Calculated properties

- C14H19N2O2 (space group Cc): r2SCAN+rVV10 electrons per atom (filled shells, N 2p) 3.2, band centre from the valence band top (filled shells, N 2p) -6.54 eV
- ordered Na0.5Li0.5In0.5Ga0.5S2 (space group P1): HSE06 computed band gap 1.68 eV
- Ti4RhPt3 (space group Pm): r2SCAN interband ε2 (3 eV) 21, interband ε2 (5 eV) 13
- C4H2CuN2O2 (space group C2/c): r2SCAN+rVV10 electrons per atom (filled shells, N 2p) 3.4, band centre from the valence band top (filled shells, N 2p) -4.60 eV, electrons per atom (filled shells, H 1s) 0.7, band centre from the valence band top (filled shells, H 1s) -6.21 eV
- NbW2C2N (space group Amm2): PBEsol bulk modulus 379 GPa
- TlMnH2Cl8 (space group C2/m): r2SCAN+U+rVV10 nearest neighbours (H–Cl) 1.36 Å, nearest neighbours (Mn–Cl) 2.27 Å, nearest neighbours (Tl–Cl) 2.55 Å
- CsMgSb (space group P4/nmm), at a temperature of 300 K: r2SCAN+rVV10 lattice thermal conductivity 2.4 W/(m K), isotopically pure lattice thermal conductivity 2.4 W/(m K), lattice thermal conductivity in 100 nm grains 1.6 W/(m K), lattice thermal diffusivity 2.1 mm²/s, isochoric heat capacity 1.12 MJ/(m³ K), heat capacity weighted anharmonic linewidth percent of frequency 1.5
- Cr2MnSi (space group Immm): r2SCAN field gradient Vzz (Cr) 0.88 ×10²¹ V/m², field gradient's asymmetry (Cr) 0.21, quadrupole coupling size (Cr) 3.20 MHz, highest NQR line (Cr) 1.61 MHz, field gradient Vzz (Mn) -3.64 ×10²¹ V/m², field gradient's asymmetry (Mn) 0.79
- ordered Ge0.1875Si0.8125 (space group P1): r2SCAN formation energy 0.01 eV/atom
- CaPdF4 (space group P21/c): r2SCAN energy above hull 37 meV/atom, cohesive energy 4.41 eV/atom, density 4.54 g/cm³ [expt.: CaPdF4 (KBrF4 type, I4/mcm): density = 4.58 g/cm³ (X-ray)]
- RbMnCl2F (space group P4/mmm): r2SCAN+U distance to the next valence band of its spin 0.25 eV
- orthorhombic Hf3AlN(010)/cubic BaS(100) junction: r2SCAN+rVV10 shortest distance across 2.59 Å, interface dipole 2.18 eV
- Zr7P4 (space group P-1), As-on-P substitution (site 4 of 4), on 1 of 16 sublattice sites: r2SCAN+D3(BJ) density of states within about 0.4 eV of the Fermi level 0.609 states/eV per atom
- Cd3IrO6 (space group Ia-3): r2SCAN largest atomic moment 1.02 μB, magnetisation 0.00 T, lead of parallel spins over the best other order -119 meV per magnetic atom
- film of orthorhombic Sr2Sn(001) on rhombohedral Ca2PI(10-11): r2SCAN+rVV10 with HSE06 band edges valence offset (film less substrate) 1.95 eV, conduction offset (film less substrate) 0.15 eV
- Rb2SrV4O12 (space group P4/nbm): r2SCAN field gradient Vzz (Rb) 2.23 ×10²¹ V/m², field gradient's asymmetry (Rb) 0.74, quadrupole coupling size (Rb) 7.19 MHz, highest NQR line (Rb) 3.91 MHz, field gradient Vzz (Sr) 0.22 ×10²¹ V/m², field gradient's asymmetry (Sr) 0.00
- Lu6TeO12 (space group R-3): r2SCAN density 9.24 g/cm³, energy above competing phases -37 meV/atom, cohesive energy 6.61 eV/atom
- ZnSe (space group R3m), holes: r2SCAN with spin–orbit coupling Seebeck coefficient at 900 K (doping 1e+18 per cm³) 659 μV/K, Seebeck coefficient at 900 K (doping 1e+19 per cm³) 461 μV/K, Seebeck coefficient at 900 K (doping 1e+20 per cm³) 269 μV/K, Seebeck coefficient at 900 K (doping 1e+21 per cm³) 113 μV/K
- La2CoIr3Si4 (space group P-4m2): r2SCAN mean Bader charge (La) 1.58 e, mean Bader charge (Co) -0.24 e, mean Bader charge (Ir) -1.64 e, mean Bader charge (Si) 0.50 e
- Cs2Mg3AcF12 (space group R-3m): r2SCAN magnetic moment 0.06 μB/atom
- HoPdSn (space group Pnma), (101) surface: RPBE adsorption energy of H by RPBE -0.36 eV, adsorption energy of S by RPBE -2.12 eV, adsorption energy of H less that of S by RPBE 1.76 eV
- VWPt4 (space group P4/mmm): r2SCAN largest spin moment within a sphere 1.36 μB
- Zr6Si2P (space group P-62m): r2SCAN mean Bader basin volume (Zr) 17.0 Å³, mean Bader basin volume (Si) 25.2 Å³, mean Bader basin volume (P) 22.1 Å³
- CdIn2Se4 (space group I-42m), n-type conduction: HSE06 with spin–orbit coupling Seebeck coefficient at 300 K (doping 1e+18 per cm³) -250 μV/K, Seebeck coefficient at 300 K (doping 1e+19 per cm³) -92 μV/K, Seebeck coefficient at 300 K (doping 1e+20 per cm³) -25 μV/K
- Li3ClI2 (space group Imm2), biaxial ε_∥ = +0.75%, (001) plane: PBEsol static dielectric constant 5.2
- Sr5Fe4WO15 (space group C2/m): r2SCAN+U nearest neighbours (W–O) 1.90 Å, nearest neighbours (Fe–O) 1.91 Å, nearest neighbours (Sr–O) 2.68 Å
- Cu2CoSnS4 (space group I-42m): r2SCAN electron density of states mass 4.5 m_e, effective density of conduction states at 300 K 2.4e+20 per cm³, distance to the next conduction band of its spin 0.16 eV, hole mass 1.1 m_e, hole density of states mass 1.3 m_e, effective density of valence states at 300 K 3.8e+19 per cm³ [expt.: hole mass = 0.47 m_e (polycrystal, 1.7e+18 carriers per cm³, 298 K, density-of-states mass from Seebeck and Hall data)]
- FeIn2SnO6 (space group P1): r2SCAN+U formation energy -1.82 eV/atom
- ordered Hf2Ir2CoNiAl1.5Ga0.5 (space group Fmm2): MACE-MPA-0 (machine-learned potential) volume 15.0 Å³/atom
- TaNiAu (space group Imm2): r2SCAN bulk modulus 219 GPa
- N3SeS4Cl5 (space group P21/c): r2SCAN+rVV10 volume 22.4 Å³/atom [expt.: volume = 23.00 Å³/atom (diffraction)]
- La2Cu2Al (space group P4/mbm): r2SCAN+rVV10 formation energy -0.25 eV/atom